Computed values

DFT (r2SCAN) predicts that ThPt2Si (Cmcm) has a volume per atom of 19.5 Å³ per atom.
rev-vdW-DF2 gives LiBOF2 (C2221) a volume per atom of 9.0 Å³ per atom.
DFT (r2SCAN) gives half-Heusler ScPdSb (F-43m) a volume per atom of 21.4 Å³ per atom.
r2SCAN+rVV10 predicts that CuSbCl6 (R3) has a volume per atom of 24.8 Å³ per atom.
optB86b-vdW predicts that BiSCl (P21/m) has a volume per atom of 28.3 Å³ per atom. Experimentally, BiSCl (Pnma) has a volume of 25.33 Å³/atom (diffraction).
DFT (r2SCAN) gives CsLuF4 (Cmcm) a volume per atom of 20.8 Å³ per atom.
DFT (r2SCAN) predicts that Zr2Ni (I4/mcm) has a volume per atom of 18.3 Å³ per atom. When Zr2Ni (I4/mcm) is measured, the volume is 18.32 Å³/atom (diffraction).
DFT (PBE) predicts that LuMn2B2 (I4/mmm) has a volume per atom of 11.3 Å³ per atom.
r2SCAN+U gives NiWMoO7 (R3) a volume per atom of 18.2 Å³ per atom.
hybrid DFT (HSE06) predicts that AlN (F-43m) has a volume per atom of 10.4 Å³ per atom. In experiments on AlN (P63mc), the volume is 10.43 Å³/atom (diffraction).
DFT (r2SCAN) gives Ra4Hg (I4/m) a volume per atom of 58.1 Å³ per atom.
DFT (PBE) gives YAl5N6 (C2/m) a volume per atom of 9.6 Å³ per atom.
Tersoff (force field) gives ZnO (F-43m) (-3% biaxial strain in the (111) plane) a volume per atom of 11.4 Å³ per atom. Experiment gives unstrained ZnO (P63mc) a volume of 11.90 Å³/atom (293 K, diffraction).
DFT (r2SCAN) predicts that Fe5NiAs6 (Cm) has a volume per atom of 14.5 Å³ per atom.
DFT (PBE) gives α-MoB2 (P6/mmm) a volume per atom of 8.8 Å³ per atom. Measurements on it find a volume of 8.14 Å³/atom (diffraction).
r2SCAN+rVV10 gives HBr2 (P21/c) a volume per atom of 25.7 Å³ per atom.